Q: What does DFT-r2SCAN give for WCu$_8$ in I4/mmm?
A: The density of states within about 0.2 eV of the Fermi energy is 0.442 states/eV per atom.

Q: What does r2SCAN+rVV10 give for a-Ge–Te–S (8 at.% Ge, 42 at.% Te and 50 at.% S) (remark: a learned potential made the glass)?
A: The harmonic lattice specific heat C$_V$ at 500 K is 0.321 J/g·K and the harmonic lattice specific heat C$_V$ at 600 K is 0.324 J/g·K.

Q: What does DFT-HSE06 give for a complex of F incorporated on the O sublattice and In incorporated on the Sn sublattice in alpha-stannous oxide in P4/nmm (remark: shallow levels aren't counted)?
A: The most favorable charge state for all E$_F$ from VBM to CBM is 0 e.

Task: estimate the r2SCAN+U result for MnFe3Nb8O24 in P1.
Answer: cell volume per atom 12 A^3/atom

Task: estimate the r2SCAN+U result for BiCoO(AsO$_4$) in P$\bar{1}$.
Answer: conduction-band effective mass 1.40 m0

Task: estimate the r2SCAN+D3(BJ) result for C$_{10}$H$_8$BCl$_2$N$_2$ in P$\bar{1}$.
Answer: cell volume per atom 11 A^3/atom
When it is measured, the volume is 11.18 Å³/atom (100 K, diffraction).

Task: estimate the r2SCAN+rVV10 result for CH2N6O2 in P-1.
Answer: C$_{44}$ 8.6 GPa, C$_{55}$ 10.2 GPa, C$_{66}$ 11.0 GPa, C$_{14}$ 0.6 GPa, C$_{15}$ -3.8 GPa and C$_{16}$ 8.4 GPa

Q: What does DFT-r2SCAN give for the (101) surface of SrRu2Ge2 in I4/mmm (ending in Ge over Ru)?
A: The change in distance of the outermost Ge atoms from the slab midplane on relaxation is -0.01 Å.

Q: What does DFT-r2SCAN give for Ni5AlB2 in Immm?
A: The calculated bandgap is 0.0 eV.

Task: estimate the DFT-HSE06 result for Mn3Ir in P63/mmc.
Answer: density of states within about 0.2 eV of the Fermi energy 0.837 states/eV per atom

Task: estimate the DFT-r2SCAN result for Y$_3$CoSn in P2$_1$/m.
Answer: Bader partial charge averaged over Y sites 1.36 e, Bader partial charge averaged over Co sites -1.55 e and Bader partial charge averaged over Sn sites -2.54 e

Q: What does r2SCAN+rVV10 give for K$_2$NaGaP$_2$ in Ibam?
A: The m$_e$* along c is 0.55 m0, the electron effective mass along a is 0.92 m0 and the electron effective mass along the b axis is 0.92 m0.

Q: What does DFT-HSE06 give for CaV$_3$O$_5$ in Cmcm?
A: The calculated E$_g$ (direct) is 0.86 eV.

Task: estimate the WC result for YCoH6 in R-3m.
Answer: calculated bandgap 1.3 eV

Task: estimate the r2SCAN+rVV10 result for Pm-3m PaIr3(100) on Pm-3m SrTiO3(100).
Answer: closest atomic contact across the interface 2.61 Å and interfacial dipole -0.422 eV

Q: What does DFT-r2SCAN give for Sc2NbC2 in R-3m?
A: The R(450 nm) is 32 %, the R(550 nm) is 41 %, the R(633 nm) is 47 % and the R(650 nm) is 49 %.

Q: What does r2SCAN+rVV10 with HSE06 band edges give for inverse perovskite Ti$_3$InN (111)/trigonal ZrSe$_2$ (0001) (remark: this method failed a lab check: a barrier's change between two metals on one substrate)?
A: The Φ$_{Bn}$ is 0.13 eV and the Φ$_{Bp}$ is 0.71 eV.

Q: What does PET-OMat-S (machine-learned potential) give for CuIr3 in Cmmm (+1.2% uniaxial strain along [100])?
A: The lowest zone-center optical phonon frequency (negative if imaginary) is 42.22 cm-1.

Q: What does r2SCAN with HSE06 band edges give for Ti on Ge's site in TiGe2O6 in C2/c (in the growth that favours it most)?
A: The defect formation enthalpy with the Fermi energy at midgap is 0.17 eV.

Task: estimate the DFT (LDA) result for AgTlS in P$\bar{6}$m2.
Answer: lowest zone-center optical phonon frequency (negative if imaginary) 51.93 cm-1

Task: estimate the DFT-r2SCAN result for VCr$_2$Ge in Ama2.
Answer: shear modulus 122 GPa, Young's modulus 273 GPa, Poisson's ratio σ 0.12, ρ$_{calc}$ 7.49 g/cc, bulk modulus 119 GPa and universal anisotropy index A^U 0.04

Task: estimate the TM result for Ga incorporated on the Ti sublattice in monoclinic barium orthotitanate (sublattice concentration 1/4) (remark: doubtful: it includes the strain energy of another functional's geometry).
Answer: substitution energy 5.7 eV

Task: estimate the DFT-r2SCAN result for WRu3 in Pmmn.
Answer: bare intraband plasma frequency ħω_p 5.44 eV, minimum Drude plasma frequency over polarization directions 4.55 eV, lowest bulk plasmon energy 11.04 eV, absorptance averaged over the solar spectrum in the opaque limit 33 %, luminous transmittance of a 10 nm thick film 11 % and width of the hyperbolic region 0.00 eV

Q: What does r2SCAN+U give for the (100) surface of MoO(SO$_4$) in P$\bar{1}$ (terminated by S over O)?
A: The change in distance of the outermost S atoms from the slab midplane on relaxation is 0.03 Å.

Task: estimate the DFT-r2SCAN result for sodium hexafluoroantimonate(V) in Fm$\bar{3}$m.
Answer: ΔE(VB1–VB2) 0.00 eV

Task: estimate the r2SCAN+rVV10 with HSE06 band edges result for the cubic NaCl (100)/cubic PbTiO$_3$ (100) interface, coincidence cell 2.
Answer: valence band offset E$_v$(film) − E$_v$(substrate) -1.22 eV and conduction band offset E$_c$(film) − E$_c$(substrate) 2.75 eV

Task: estimate the DFT-r2SCAN result for LaSb$_3$O$_9$ in Cmcm.
Answer: E$_f$ -2.0 eV per atom

Q: What does DFT-r2SCAN give for Ca$_2$Pt$_4$GeSb$_3$ in P$\bar{4}$m2?
A: The CIELAB lightness is 75, the CIELAB red-green coordinate a* is 1, the b* coordinate in CIELAB colour space is 12 and the C*$_{ab}$ is 12.

Task: estimate the DFT-r2SCAN result for LaPd$_5$Sb in R$\bar{3}$.
Answer: DOS at the Fermi level (SOC included) 0.31 per eV per atom

Task: estimate the r2SCAN+rVV10 result for amorphous Hf57Ti24Al11Si8 oxide (remark: a learned potential made the glass).
Answer: volumetric mass density 7.045 g/cc, Young's modulus 130.304 GPa, mean coordination of the cations 5.868, bond length averaged over all bonds 2.020 Å and formation energy per atom (E$_{form}$) -3.499 eV per atom

Task: estimate the DFT-HSE06 result for BeSc$_2$Te$_4$ in Pnma.
Answer: calculated bandgap 1.2 eV

Q: What does r2SCAN shifted to the HSE06 gap + spin-orbit coupling give for Cs$_2$Pb$_2$Br$_5$F in Amm2?
A: The a-axis refractive index at 589 nm is 2.49, the refractive index n$_b$ at 589 nm is 2.02 and the refractive index along the c axis at 589 nm is 2.41.